HISS+SOC gives Hf2ZrTaS8 [C2/m] a theoretical bandgap of 0.00 eV.
r²SCAN+rVV10 gives GaTe (gallium telluride) [C2/m] an elastic modulus c46 of -4.5 GPa.
PBEsol+DMFT predicts that the point defect V_Mn^{×} in SrCaMnSe3 [Cmcm] (36-atom supercell) (remark: not the ground state) has a long-time d-shell moment in the paramagnet (maximum over sites) of 4.689 μB and a maximum equal-time d-shell moment of 4.724 μB.
r2SCAN predicts that KCaP3O9 [P-6c2] has an atomic volume of 15.0 Å³ per atom. In the lab, KCaP3O9 (P-6c2) shows a volume of 14.88 Å³/atom (293 K, diffraction).
r2SCAN predicts that Al substituting for Si at the TiSi(101)/Si(001) interface (1.69×10¹⁴ cm⁻²) (remark: an idealized interface; this method failed its lab check) has a substitutional impurity energy in the bulk of the silicon, referenced to the principal interfacial site of 1.24 eV, an energy at the substitutional site in the seventh Si atomic layer relative to the main interface site of 1.18 eV, a site energy when replacing a host atom in the third silicon atomic layer, with the main interface site taken as zero of 0.85 eV, an energy of the substitutional solute in the first atomic layer on the Si side, relative to the primary interface site of 0.00 eV, an energy difference ΔE for Si-site substitution in the first TiSi atomic layer, measured from the main interface site of 0.17 eV and a relative energy (Si site in bulk-like TiSi vs. main interface site) of 0.98 eV.
r2SCAN predicts that a random alloy of La3NiRh3Ge4 [Immm] has a mixing enthalpy of 6.4 meV/atom, an Ω (regular solution model) of 0.094 eV per shared site, a ρ_calc of 8.03 g/cm3 and an excess volume relative to Vegard's law of 0.0 %.
r2SCAN predicts that a (110)-oriented Sc2FeRh5B2 surface [P4/mbm] (terminated by ScRh2 over B) has a work function φ of 4.32 eV.
a dielectric-dependent hybrid with spin–orbit coupling gives the β-Al0.25In0.5Ga1.25O3/β-AlIn0.25Ga0.75O3 heterojunction, pseudomorphic on β-Ga2O3(010) (remark: this method failed a lab check: barrier for holes) a VBO (β-Al0.25In0.5Ga1.25O3 relative to β-AlIn0.25Ga0.75O3) of 0.189 eV.
r²SCAN shifted to the HSE06 gap predicts that KTeOF3 [P42/n] has a long-wavelength refractive index of 1.65, an ε∞ of 2.71, an index of refraction at 589 nm of 1.67, a Δn(λ → ∞) of 0.009, an optical birefringence at 589 nm of 0.010 and an Abbe number Vd of 39.
HSE06 predicts that Ni5InP [P4/mmm] has a theoretical fundamental gap including spin–orbit effects of 0.00 eV.
PBEsol predicts that Mo2GeSi3 [P4mm] has a density of states within about 0.4 eV of the Fermi energy of 0.147 states/eV per atom.
r2SCAN predicts that La2RhZn4Ga3 [P-4m2] has a reflectance at 450 nm of 52 %, a reflectance at 550 nm of 57 %, a reflectance at 633 nm of 60 % and a reflectance at 650 nm of 61 %.
r2SCAN gives CaAgIn [Imm2] an elastic modulus c11 of 98.3 GPa, an elastic modulus c12 of 24.2 GPa, an elastic modulus c13 of 49.9 GPa, an elastic modulus c22 of 77.2 GPa, an elastic modulus c23 of 33.8 GPa and an elastic modulus c33 of 81.0 GPa.
PBEsol predicts that zinc-blende aluminum phosphide [F-43m] has a static εr of 10.5. As measured, it has a static permittivity of 9.8 (zincblende, 298 K).
MACE-MPA-0 (machine-learned potential) predicts that Y3ScO [Pm-3m] has a ΔEf of -1.19 eV/atom.
PBEsol+DMFT at 600 K with a fixed double counting, paramagnetic predicts that Ti3C2H [R3m] has a DMFT-calculated electronic gap of the paramagnet of 0.0 eV, a m*/m_band (DMFT) of 1.13, a DMFT Sommerfeld coefficient Cel/T per formula unit of 6.6 mJ/(mol K²), a maximum root-mean-square z component of the instantaneous local moment in DMFT of 1.56 μB and a largest screened local moment along one axis from paramagnetic DMFT of 0.10 μB.
r2SCAN predicts that In2Al3As3P2 [R3m] (biaxially strained by +1% in the (0001) plane, cell otherwise fixed) has a ⟨dNN⟩ of 2.449 angstrom, a shortest bond length from As to its first coordination sphere of 2.470 angstrom and a maximum distance from As to its first-shell neighbors of 2.651 angstrom.
r2SCAN predicts that Sc6ZnIn3 [P21/m] has a total magnetic moment per atom of 0.25 μ_B/atom.
r²SCAN with spin–orbit coupling predicts that SnSe2 (tin diselenide) [R-3m] (remark: The undoped crystal's own electrons and holes change the coefficient by 10 μV/K or more up to 10¹⁹ per cm³ at 600 K and up to 10²⁰ at 900 K, and the second set's often at heavier doping and lower temperature too. Those values, of which some even have their sign reversed, hang on the gap, and on giving electrons and holes the same relaxation time. r2SCAN usually makes a gap too narrow. HSE06 gives these bands a gap of 0.95 eV) has an intrinsic a-axis conductivity normalised by the relaxation time τ at 300 K of 8.7e-05 ×10¹⁸ per Ω m s, an intrinsic a-axis conductivity normalised by the relaxation time τ at 600 K of 0.081 ×10¹⁸ per Ω m s, an intrinsic a-axis conductivity normalised by the relaxation time τ at 900 K of 0.97 ×10¹⁸ per Ω m s, an intrinsic c-axis conductivity per unit relaxation time (σc/τ) at T = 300 K of 8.1e-05 ×10¹⁸ per Ω m s, an intrinsic c-axis conductivity per unit relaxation time (σc/τ) at T = 600 K of 0.069 ×10¹⁸ per Ω m s and an intrinsic c-axis conductivity per unit relaxation time (σc/τ) at T = 900 K of 0.78 ×10¹⁸ per Ω m s.
HSE06 predicts that HgCdS2 [P21/m] has a theoretical bandgap of 1.43 eV.
r²SCAN with HSE06 band edges gives the point defect H_i in CaZrV2O8 [I-4m2] (remark: further charges may be stable) a N_unpaired (q = +1) of 0.00 and a N_unpaired (q = 0) of 1.
HSE06 gives CaCuScTeSe2 [Cmcm] a theoretical bandgap of 1.07 eV.
r2SCAN predicts that GaCr3Se5 [C2/m] has an energy above hull (E_hull) of 90 meV/atom, an atomization energy per atom of 3.59 eV/atom and a ρ_calc of 5.15 g/cm3.
r2SCAN predicts that RbK2Gd(AsO4)2 [P-3m1] has a theoretical direct gap Eg^dir of 4.73 eV.